r²SCAN run on intermetallic Ba4SrInAl5 in P-6m2, #187 finished: K0 = 29 GPa
r²SCAN run on Gd6WO12 (gadolinium tungsten oxide) in R-3, #148 finished: K0 = 150 GPa
LDA run on intermetallic Nb2Ru in I4/mmm, #139 finished: K0 = 243 GPa
r²SCAN run on MgPd6Ga in Cmmm finished: K0 = 155 GPa
HSE06+D3 run on V in Im-3m finished: K0 = 205 GPa [experiment: bulk modulus 162 GPa]
SevenNet-0 (machine-learned potential) run on AgCu5 in P4/mmm finished: K0 = 128 GPa
r²SCAN run on intermetallic MoRu7 in P-6m2, #187 finished: K0 = 329 GPa
r2SCAN+rVV10 run on AgGaSiSe4 in I-4, #82 finished: K0 = 40 GPa
HSE06 run on CuIr3In8 in Pm-3m finished: K0 = 102 GPa
r2SCAN+U run on Bi2CoPdO6 in P21/c finished: K0 = 105 GPa
r²SCAN run on Ba2Mg3In in R-3m finished: K0 = 26 GPa
r²SCAN run on cubic BAs in F-43m finished: K0 = 141 GPa [experiment: bulk modulus 148 GPa (zinc blende)]
r²SCAN run on SrCa2MgAg4 in R-3m finished: K0 = 31 GPa
r²SCAN run on intermetallic Sr2Au2In3 in C2/m, #12 finished: K0 = 50 GPa
r²SCAN run on CsLi17Nb18O36 (cesium lithium niobium oxide) in P-3, #147 finished: K0 = 132 GPa
r²SCAN run on Rb2PbSb2 (rubidium lead antimonide) in Ibam, #72 finished: K0 = 14 GPa
r²SCAN run on intermetallic Hf7Au10 in Cmce, #64 finished: K0 = 167 GPa
r²SCAN run on intermetallic Mg7Pd2In2 in Immm, #71 finished: K0 = 60 GPa
r²SCAN run on Bi2O3 in P-3m1 finished: K0 = 128 GPa [experiment: Bi2O3 (alpha, monoclinic, P21/c): bulk modulus 85.4 GPa (powder, 300 K, high-pressure synchrotron XRD)]
r2SCAN+rVV10 run on CsCl-type potassium bromide finished: K0 = 21 GPa [experiment: bulk modulus 17 GPa (CsCl structure, high-pressure phase, equation-of-state fit extrapolated to zero pressure, high-pressure X-ray diffraction)]
r2SCAN+U run on CrZrO4 (chromium zirconium oxide) in I41/amd, #141 finished: K0 = 252 GPa
r2SCAN+rVV10 run on C5H7BrO2 in P212121 finished: K0 = 12 GPa
PBEsol run on EuAuTeF in P4/nmm, #129 finished: K0 = 62 GPa
r²SCAN run on intermetallic ZrTi2Sn in Cmcm, #63 finished: K0 = 114 GPa